{"formula": "rhombohedral zinc aluminum zirconium nitride (ZnAl3ZrN5)", "sg": "R3m", "xc": "HSE", "calculated least direct gap [eV]": 3.65}
{"formula": "orthorhombic RbSnICl2", "sg": "Pnma", "xc": "HSE", "calculated least direct gap [eV]": 1.50}
{"formula": "tetragonal gold aluminum telluride (AuAlTe2)", "sg": "I-42d", "xc": "r²SCAN", "calculated least direct gap [eV]": 0.73}
{"formula": "rhombohedral Ba2LuBeO3(BO3)", "sg": "R3m", "xc": "HSE", "calculated least direct gap [eV]": 5.76}
{"formula": "tetragonal TlMgPS4", "sg": "I-4", "xc": "HSE", "calculated least direct gap [eV]": 3.06}
{"formula": "tetragonal potassium magnesium phosphide (KMgP)", "sg": "P4/nmm", "xc": "HSEsol", "calculated least direct gap [eV]": 2.58, "density [g/cm³]": 2.14, "energy above competing phases [meV/atom]": -170}
{"formula": "InBr", "sg": "Cmcm", "experiment": "smallest direct gap 2.33 eV (2 K, polarised reflection)", "xc": "HSE", "calculated least direct gap [eV]": 1.87}
{"formula": "triclinic magnesium gold fluoride (MgAuF5)", "sg": "P-1", "xc": "HSE", "calculated least direct gap [eV]": 4.52}
{"formula": "K6F7", "sg": "P-1", "xc": "HSE", "calculated least direct gap [eV]": 3.21}
{"formula": "orthorhombic IBr", "sg": "Cmcm", "xc": "r²SCAN+rVV10", "calculated least direct gap [eV]": 1.71}
{"formula": "tetragonal Cs4PdPb4 intermetallic", "sg": "P42/n", "xc": "HSE", "calculated least direct gap [eV]": 0.78}
{"formula": "tetragonal Ce3O3Br2", "sg": "P4/nmm", "xc": "HSE", "calculated least direct gap [eV]": 0.74}
{"formula": "AgAl4BS8", "sg": "F-43m", "xc": "HSE", "calculated least direct gap [eV]": 0.86}
{"formula": "K2Pb(CO3)2", "sg": "R-3m", "xc": "HSE", "calculated least direct gap [eV]": 4.81}
{"formula": "rhombohedral KZn2(BO3)Cl2", "sg": "R32", "xc": "HSE", "calculated least direct gap [eV]": 5.93, "density [g/cm³]": 2.61, "energy above competing phases [meV/atom]": -34}
{"formula": "monoclinic Hg3TiGeF10", "sg": "P21", "xc": "HSE", "calculated least direct gap [eV]": 3.43}
{"formula": "orthorhombic Mn2OCl2", "sg": "Fdd2", "xc": "HSE", "calculated least direct gap [eV]": 4.11, "density [g/cm³]": 3.53}
{"formula": "monoclinic manganese iron oxide (MnFeO3)", "sg": "Cm", "xc": "r²SCAN", "calculated least direct gap [eV]": 0.81}
{"formula": "monoclinic LuY2O4I", "sg": "C2/m", "xc": "HSE", "calculated least direct gap [eV]": 5.54, "density [g/cm³]": 6.46}
{"formula": "monoclinic barium samarium tantalum oxide (Ba2SmTaO6)", "sg": "C2/m", "xc": "HSE", "remark": "4f levels left out", "calculated least direct gap [eV]": 5.14}
{"formula": "rhombohedral cadmium hafnium oxide (CdHfO3)", "sg": "R-3", "xc": "GGA-PBE", "calculated least direct gap [eV]": 2.97}
{"formula": "orthorhombic BaSbS2F", "sg": "Pmn21", "xc": "HSE", "calculated least direct gap [eV]": 1.15, "calculated band gap with spin-orbit coupling [eV]": 1.09}
{"formula": "orthorhombic perovskite YCoO3", "xc": "HSE", "calculated least direct gap [eV]": 3.20}
{"formula": "trigonal SrGaSiH", "sg": "P3m1", "xc": "HSE", "calculated least direct gap [eV]": 1.73, "density [g/cm³]": 4.12, "energy above competing phases [meV/atom]": -17}